Simulation summary

1. monoclinic C16H12N2S2 in P21/m, no. 11: r²SCAN+rVV10 shifted to the HSE06 gap refractive index extrapolated to infinite wavelength 2.07, ε∞ 4.29, index of refraction at 589 nm 2.27, Δn(λ → ∞) 0.622, birefringence Δn at 589 nm 0.884, threshold energy for direct absorption of 1 per micrometer 2.46 eV
2. tetragonal CaCu2O4 (calcium copper oxide) in I41/a, no. 88, at 600 K: r2SCAN meta-GGA κph ∥ a 7.0 W m-1 K-1, b-direction phonon thermal conductivity kph 7.0 W m-1 K-1, lattice thermal conductivity κl in the c direction 9.4 W m-1 K-1
3. tetragonal Hf-Ga-Al compound Hf2GaAl in I41md, no. 109: r2SCAN meta-GGA root-mean-square Fermi speed ⟨v_F²⟩^(1/2) 4.51 10⁵ m/s, plasma frequency ωp along a 3.89 eV, plasma energy along the b direction 3.89 eV, c-axis plasma frequency 2.43 eV
4. γ′-Ni3Al in Pm-3m, +3.6% biaxial strain in the (110) plane: HISS lowest optical-branch frequency at the BZ center (negative for an imaginary mode) 195.1 cm⁻¹
5. Sc2ZnAl3 in P63/mmc: r2SCAN meta-GGA optical reflectivity R at 450 nm 54 %, optical reflectivity R at 550 nm 54 %, optical reflectivity R at 633 nm 56 %, optical reflectivity R at 650 nm 57 %
6. V2AlC(0001) on top of Y3TaO7(110): r²SCAN+rVV10 (remark: this method failed a lab check: work of separation) work of interfacial separation 2.52 J/m^2
7. tetragonal Ca-Zr-Cu compound CaZrCu2 in P4/mmm, no. 123: r2SCAN meta-GGA magnon bandwidth W 150 meV
8. tetragonal CuHg2GaTe4 (copper mercury gallium telluride) in I-42m, no. 121: HSE06 hybrid DFT calculated energy gap 0.6 eV
9. tetragonal HgZn2SSe2 in I-4m2, no. 119, (100)-oriented surface, 4.0 Å film: N12-SX calculated Eg (direct) 2.534 eV
10. LiNb8O10 in I41/amd: r2SCAN meta-GGA principal EFG component Vzz at the Li site 0.05 ×10²¹ V/m², EFG asymmetry (Li) 0.00, Li quadrupolar coupling constant CQ (absolute value) 0.049 MHz, highest Li NQR frequency 0.024 MHz
11. interface between ErZn12 and SiGe(110): r2SCAN meta-GGA interfacial energy γ 0.81 J/m^2
12. triclinic Ba10YBi9O30 (barium yttrium bismuth oxide) in P-1, no. 2: r²SCAN shifted to the HSE06 gap refractive index extrapolated to infinite wavelength 2.62, ε∞ 6.89, index of refraction at 589 nm 2.53, Δn(λ → ∞) 0.073, birefringence Δn at 589 nm 0.446, threshold energy for direct absorption of 1 per micrometer 1.49 eV
13. monoclinic manganese tungstate in P2/c, no. 13, on the r2SCAN+rVV10 structure: HSE06 hybrid DFT (remark: on the structure from r²SCAN+rVV10, of the electrons alone, at long wavelengths) refractive index 2.24, refractive index anisotropy (Δn) 0.158 [experimental value: refractive index 2.22 (huebnerite, at 589 nm), size of the birefringence 0.13 (hübnerite, single crystal, at 589 nm)]
14. triclinic NbP2S6 in P1, no. 1: r²SCAN+rVV10 (remark: without LO-TO splitting) highest optical phonon frequency at Γ 587 cm⁻¹
15. Pt2Sb in Cmc21: r2SCAN meta-GGA real part of the relative permittivity at 633 nm -5.7, imaginary permittivity ε″ at 633 nm 35
16. tetragonal yttrium oxyfluoride, neutral F monovacancy, F-rich: r2SCAN meta-GGA ΔEf 6.8 eV
17. tetragonal RaAgO2 (radium silver oxide) in P4/mmm, no. 123: r2SCAN meta-GGA optical reflectivity R at 450 nm 13 %, optical reflectivity R at 550 nm 21 %, optical reflectivity R at 633 nm 39 %, optical reflectivity R at 650 nm 42 %
18. tetragonal Hf4ZrC4 (hafnium zirconium carbide) in I4/m, no. 87: r2SCAN meta-GGA interband contribution to ε2 at 0.5 eV 34, interband contribution to ε2 at 0.75 eV 20, interband contribution to ε2 at 1 eV 13, interband contribution to ε2 at 1.25 eV 16, interband contribution to ε2 at 1.5 eV 17, interband contribution to ε2 at 2 eV 20
19. hexagonal Zr2Co4P3 (zirconium cobalt phosphide) in P-62m, no. 189: r2SCAN meta-GGA ΔEf -1.0 eV atom⁻¹
20. Y5N in R-3m: optPBE-vdW ΔEf -0.6 eV atom⁻¹
21. SrCuP2 in Fmm2: r2SCAN meta-GGA ρλ figure of merit along the worst transport axis 131 ×10⁻¹⁶ Ω m²
22. orthorhombic Ca2ZnP2 (calcium zinc phosphide) in Cmc21, no. 36: HSE06+SOC σa/τ (undoped, 900 K) 0.00031 ×10¹⁸ per Ω m s, b-axis electrical conductivity per relaxation time σ/τ of the undoped material at 900 K 8.3e-05 ×10¹⁸ per Ω m s, conductivity-to-relaxation-time ratio (undoped, c direction, 900 K) 7.9e-05 ×10¹⁸ per Ω m s
23. tetragonal Rb2MgBr4 (rubidium magnesium bromide) in I4/mmm, no. 139: HSE06 hybrid DFT calculated energy gap 5.0 eV
24. RhSbS3 in Pnma, at 600 K: r2SCAN meta-GGA third-order force as a percentage of the second-order force for classical thermal displacements 22, percentage share of four-phonon interactions in the scattering of heat-conducting phonons 14, percentage contribution of tunneling to thermal conductivity 8
25. orthorhombic AgGaSeS in I212121, no. 24, hole transport: r²SCAN+SOC (remark: The undoped crystal's own electrons and holes change the coefficient by 10 μV/K or more up to 10¹⁸ per cm³ at 900 K, and the second set's often at heavier doping and lower temperature too. Those values hang on the gap, and on giving electrons and holes the same relaxation time. r2SCAN usually makes a gap too narrow. HSE06 gives these bands a gap of 1.83 eV) max. power factor/τ (T = 300 K) 21 ×10¹⁰ W/(m K² s), max. power factor/τ (T = 600 K) 38 ×10¹⁰ W/(m K² s), max. power factor/τ (T = 900 K) 46 ×10¹⁰ W/(m K² s)
26. Zr3Co3Ga in Cmcm: r2SCAN meta-GGA average interband ε₂ between 800 and 2500 nm 46
27. TlBeScS3 in Cmcm: r2SCAN meta-GGA convex hull distance ΔE_hull 37 meV per atom, cohesive energy 4.56 eV atom⁻¹, calculated density 4.54 g/cc, ΔHf (incl. SOC) -1.405 eV atom⁻¹
28. rhombohedral LaCo3Si7 (lanthanum cobalt silicide) in R-3c, no. 167: r2SCAN meta-GGA real part of the relative permittivity at 633 nm 17, imaginary permittivity ε″ at 633 nm 22
29. triclinic LiMoO2 (lithium molybdenum oxide) in P-1, no. 2, (021)-oriented surface: r2SCAN meta-GGA surface energy per unit area 1.6 J/m^2
30. 2H-barium nickelate in P63/mmc, no. 194, (10-10)-oriented surface, Ba-terminated, with O beneath, from the bulk band edges: r²SCAN+U E_vac − E_CBM 2.4 eV
31. monoclinic AlWO4 (aluminum tungsten oxide) in C2/m, no. 12, H interstitial, in the growth that favours it most: r²SCAN with HSE06 band edges (remark: further charges may be stable) defect formation energy E^f for a mid-gap Fermi level 0.57 eV
32. BiPO4 in P21/m: r2SCAN meta-GGA shear modulus μ 36.6 GPa, elastic modulus 91.6 GPa, Poisson ratio 0.25, calculated density 6.19 g/cc, hydrostatic bulk modulus 54.8 GPa, elastic anisotropy index Aᵁ 2.6 [experimental value: density 6.323 g/cm³; BiPO4 (monazite-type monoclinic (phase II), P21/c): bulk modulus 101 GPa (300 K, high-pressure powder XRD)]